DFT results

With r2SCAN, we obtain for the (0001) surface of SrYPd4In2 (P-6m2) (ending in Pd over In and, on the other side, ending in Sr over Pd) an average surface formation energy of 0.80 J m⁻² and a half the trace of the mean surface stress tensor (tensile positive) of 0.5 N/m.
Calculations on a Nb-on-Mg antisite in monoclinic Mg2NbN3 (#15) with DD-RSH-CAM (remark: further charges may be stable) yield a transition level ε(+3/+2) measured from the VBM of 1.82 eV, a transition level ε(+3/+2) measured down from the CBM of 0.98 eV, a transition level ε(+2/+1) measured from the VBM of 2.17 eV and a transition level ε(+2/+1) measured down from the CBM of 0.63 eV.
With PBEsol+SOC, we obtain for tetragonal CsAcF4 (#123) a shear modulus (VRH average) of 23.33 GPa, an E_Hill of 60.73 GPa, a second-order elastic constant C11 of 102.5 GPa, a second-order elastic constant C12 of 31.81 GPa and a second-order elastic constant C13 of 29.06 GPa.
Calculations on triclinic C14H4F6N4 (#2) with optPBE-vdW yield a formation energy of -0.47 eV/atom.
Calculations on triclinic Cs2H2SiP4O14(10-1) (#2) (top layer H (out of HP), then O, Cs, O, P (out of HP) and O) with r2SCAN yield a H surface-atom displacement along the outward normal, referenced to the slab center of -1.06 Å.
With r2SCAN+rVV10, we obtain for Ba4Be3SiO6N2 (C2/m) a ρ_calc of 5.56 g/cc, a decomposition energy (negative if stable) of 60 meV atom⁻¹ and an atomisation energy per atom of 5.79 eV/atom.
Calculations on Na2MgSnS4 (I-4) with r2SCAN yield a compression modulus of 28 GPa.
With r2SCAN with spin–orbit coupling, we obtain for conduction electrons in trigonal LaRhTeO6 (#163) a peak thermoelectric power factor per relaxation time at room temperature of 17 ×10¹⁰ W/(m K² s), a peak thermoelectric power factor per relaxation time at 600 K of 23 ×10¹⁰ W/(m K² s) and a peak thermoelectric power factor per relaxation time at 900 K of 23 ×10¹⁰ W/(m K² s).
Calculations on rhombohedral Ti2SbTe2 (#166) with r2SCAN+rVV10 yield a compression modulus of 41 GPa.
With PBEsol+D3(BJ), we obtain for SbBr3 (P-1) (at 4 GPa) an average volume per atom of 26.5 A^3/atom. When SbBr3 (P212121) at ambient pressure is measured, the volume is 34.39 Å³/atom (diffraction).
Calculations on tetragonal K2NaCdF6(100) (#87) (t_film = 6.0 Å) with HISS (remark: doubtful: the average over energy may be far from the value at the Fermi level itself, and can even change the other way) yield a DOS near EF (about ±0.2 eV) of 0.910 states/eV per atom.
Calculations on Y-site Zr in cubic Y2MgSe4 (#227) with r2SCAN+rVV10 with HSE06 band edges (remark: further charges may be stable) yield a transition level ε(+1/0) measured from the VBM of 1.72 eV and a transition level ε(+1/0) measured down from the CBM of 0.45 eV.
Calculations on rhombohedral ordered PdIn0.25Al0.75 (#166) with r2SCAN yield an interband imaginary permittivity ε″ at 3 eV of 8.6 and an interband imaginary permittivity ε″ at 5 eV of 5.8.
Calculations on orthorhombic FeCrO2F2 (#25) with r2SCAN+U+rVV10 yield an electron band mass of 4.00 m0.
With r2SCAN, we obtain for Ta-site La in wolframite InTaO4 (sublattice concentration 1/4) a cell parameter a of 4.979 Å, a b-axis lattice constant of 5.850 Å, a c-axis lattice parameter of 5.282 Å, an average distance from the impurity site to the 6 nearest atoms of 2.361 Å and an atomic volume change ΔΩ/Ω0 of 6.052 %.
Calculations on La8RuIrPt2 (P2/m) with r2SCAN yield a worst-axis ρ0λ of 37.3 ×10⁻¹⁶ Ω m².
With LDA, we obtain for monoclinic CdZn3Se3Te (#8) (uniaxial strain ε = -1.5% along [001]) a strain energy of 1.086 meV atom⁻¹ and a σ (uniaxial, tension positive) of -0.947 GPa.
Calculations on monolayer antimonene on CuZn(110) with r2SCAN+rVV10 yield an ideal work of separation (unrelaxed) of 0.883 J m⁻².
With r2SCAN, we obtain for tetragonal Rh2PdSb (#123) a total DOS at the Fermi energy calculated with SOC of 0.80 per eV per atom.
With r2SCAN+rVV10, we obtain for a neutral Al vacancy in KAlO2 (I-42d) (Al-rich) a ΔEf of 13.29 eV.
With r2SCAN, we obtain for Hf3Ru4Sb (R-3m) a net spin magnetic moment including spin–orbit interaction of 0.93 μB per formula unit.
With PET-OMat-S (machine-learned potential), we obtain for monoclinic InGa2NSb2 (#8) a lowest ω_opt(Γ) (< 0 if imaginary) of 44.79 cm⁻¹.
With r2SCAN, we obtain for V2Co9Pd (P4/mmm) a net spin moment of 0.87 μB/atom.
Calculations on tetragonal La2Cu3AgGa4 (#115) with r2SCAN yield a formation energy of -0.46 eV/atom.
With HSE06, we obtain for cubic MgPtCuIn (#216) a computed band gap Eg of 0.00 eV.
Calculations on rhombohedral WSiC2 (#160) with PET-OMat-S (machine-learned potential) yield a compression modulus of 216 GPa.
With PBEsol, we obtain for rhombohedral Ba3As2O8 (#166) a lowest ω_opt(Γ) (< 0 if imaginary) of 38.86 cm⁻¹.
Calculations on monoclinic Y4SnTe2Se (#10) with r2SCAN+rVV10 yield a plasma energy ħω_p of 3.58 eV, a root mean square (RMS) electron velocity on the Fermi surface of 6.13 ×10⁵ m/s, an electrical resistivity times electron MFP of 24.9 ×10⁻¹⁶ Ω m², a lowest plasma frequency ωp of 3.11 eV, a ħω_p (max) of 4.06 eV and an electrical resistivity times electron mean free path (ρ·λ) for transport along the best axis of 20.6 ×10⁻¹⁶ Ω m².
Calculations on CaRu2C2 (Fddd) with r2SCAN yield a second-order elastic constant C11 of 272 GPa, a second-order elastic constant C12 of 182 GPa, a second-order elastic constant C13 of 191 GPa, a second-order elastic constant C22 of 314 GPa, a second-order elastic constant C23 of 117 GPa and a second-order elastic constant C33 of 284 GPa.
Calculations on monoclinic Lu2Si2Se7 (#12) with r2SCAN yield a harmonic average of the effective mass of holes over crystal directions of 0.552 m0.
Calculations on ZnS2 (Pa-3) with HSE06 yield a computed band gap Eg of 2.50 eV. Experimentally, it has a band gap of 2.7 eV.
With r2SCAN+rVV10, we obtain for Pnnm RuP2(001) covered by Pbcn BiVO4(001) an ideal work of separation of 1.43 J m⁻², a closest atomic contact across the interface of 1.71 Å and an interface dipole barrier of 0.0904 eV.